First-principles data

[r2SCAN+rVV10] FrBaP [R-3m]: density = 4.96 g/cm³
[r2SCAN] Li2Al5H [I-4m2]: theoretical band gap = 0.0 eV
[r2SCAN0] CuBr [P63mc]: theoretical smallest direct gap = 3.217 eV [experimental value: CuBr (cubic, F-43m): band gap 2.94 eV (293 K)]
[r2SCAN] GeS2 [P42/nmc]: density = 3.25 g/cm³, energy above competing phases = 40 meV/atom, cohesive energy = 3.62 eV/atom [experimental value: GeS2 (phase not stated): density 3.09 g/cm³, cohesive energy 3.63 eV per atom (heats of formation)]
[r2SCAN+rVV10] CaPtGe2 [Cmcm]: magnetic moment = 0.0 μB/atom
[DD-r2SCANH with spin-orbit coupling] kyawthuite (BiSbO4): theoretical band gap = 4.8 eV
[HSE06] C4H2S4 [P1]: theoretical least direct gap = 1.49 eV
[r2SCAN+U] Li5Mn4O10 [P1] (remark: the magnetic order is undecided): largest atomic moment = 3.25 μB, magnetisation = 0.91 T, lead of parallel spins over the best other order = 0.0 meV per magnetic atom
[r2SCAN+rVV10] gamma-InSe: magnetic moment = 0.0 μB/atom
[PBEsol] face-centered cubic Ag: resistivity at 300 K = 2 μΩ cm [experimental value: resistivity 1.61 μΩ cm (fcc, 298 K)]
[r2SCAN+rVV10] Lu5Pb3 [P63/mcm]: theoretical band gap = 0.0 eV
[r2SCAN+rVV10] BaLaAgCl6 [P3] (remark: without LO-TO splitting): highest zone-center phonon = 236 cm-1
[PBEsol] 2H-CuAlO2: bulk modulus = 184 GPa [experimental value: CuAlO2 (R-3m): bulk modulus 200 GPa (high-pressure X-ray diffraction)]
[r2SCAN] ZnSi2N2Br4 [P21]: magnetic moment = 0.0 μB/atom
[PBEsol] TiTaRu2 [P4/mmm]: elastic constant C13 = 218.8 GPa, elastic constant C33 = 323.2 GPa, elastic constant C44 = 93.88 GPa, Drude plasma energy (mean over directions) = 4.803 eV, Drude plasma energy (in the basal plane) = 4.711 eV, Drude plasma energy (along c) = 4.981 eV
[HSE06] Lu3SbF12 [P3m1]: theoretical band gap = 6.0 eV
[r2SCAN+rVV10] CaSb2 [P21/m]: width of the hyperbolic range of photon energy = 0.03 eV, chroma C* = 2, lightness L* = 79, redness a* = 1, yellowness b* = 2, least plasma energy over polarisations = 1.41 eV
[rev-vdW-DF2] PdPtSTe [R3m], sheet, 1 layer: cleavage energy = 0.7 J/m2
[Stillinger-Weber (force field)] HgZn2S3 [P3m1]: bulk modulus = 86 GPa
[HSE06+D3] Sn2TeBr2 [R-3m]: theoretical band gap = 1.5 eV
[r2SCAN+U] Co3SbO6 [R3]: density = 6.31 g/cm³, energy above competing phases = 25 meV/atom
[r2SCAN+rVV10] Sr3H3I2Br [Cmme]: theoretical band gap = 3.9 eV
[r2SCAN+U] CdZn2V6O12 [C2/c]: density = 5.32 g/cm³, energy above competing phases = 4 meV/atom
[r2SCAN] TiV4PdSb2 [P-4m2]: bulk modulus = 124 GPa
[r2SCAN] SrCoO2 [Fmmm]: density-of-states mass of the electrons = 1.55 mₑ, electron mass in the lightest direction = 0.65 mₑ, electron mass in the heaviest direction = 7.15 mₑ, electrons' distance to the next band at their edge = 0.35 eV, density-of-states mass of the holes = 5.26 mₑ, hole mass in the lightest direction = 1.88 mₑ
[r2SCAN+D4] ZnTa2O6 [P42/mnm]: magnetic moment = 0.0 μB/atom
[PET-OMAD-S (machine-learned potential)] ordered CaSe0.75S0.25 [Pm-3m]: volume = 25 Å³/atom
[r2SCAN with independent particles and HSE06's gap, at long wavelengths] Na7Sn2I11 [C2/m], gap: HSE06, wavelength: 589, thickness: 500: long-wave refractive index by independent particles = 2.12, long-wave birefringence by independent particles = 0.248
[r2SCAN] LaRh3B2 [P6/mmm]: bulk modulus = 210 GPa
[r2SCAN] LiOH [P4/nmm]: density-of-states mass of the electrons = 0.68 mₑ, electron mass in the lightest direction = 0.68 mₑ, electron mass in the heaviest direction = 0.70 mₑ, electrons' distance to the next band at their edge = 2.44 eV, density-of-states mass of the holes = 5.50 mₑ, hole mass in the lightest direction = 3.20 mₑ
[PET-OMAD-S (machine-learned potential)] YAl2Si2 [P-3m1]: elastic constant C44 = 53.18 GPa, Poisson's ratio (Hill average) = 0.298, longitudinal speed of sound in a polycrystal = 6.220 km/s, transverse speed of sound in a polycrystal = 3.335 km/s, elastic Debye temperature = 411.3 K [experimental value: Debye temperature 390 K (CaAl2Si2 type, polycrystal, calorimetric, trace of Al impurity, relaxation calorimetry)]
[PET-OMAD-S (machine-learned potential)] SiC [P3m1], ε_[1-100] = -2%, uniaxial: mean lattice thermal conductivity at 300 K = 319.0 W/(m K), lattice thermal conductivity across the c axis at 300 K = 370.0 W/(m K), lattice thermal conductivity along the c axis at 300 K = 217.1 W/(m K), mean lattice thermal conductivity at 300 K with a single isotope of each element = 359.7 W/(m K) [experimental value: unstrained SiC (4H, P63mc): thermal conductivity 345 W/(m K) (single crystal, along c, 300 K, semi-insulating); unstrained SiC (6H, P63mc): thermal conductivity 4.9 W/(cm K) (in the basal plane, 298 K); unstrained SiC (hexagonal (listed as wurtzite), P63mc): thermal conductivity 4.9 W/(cm K)]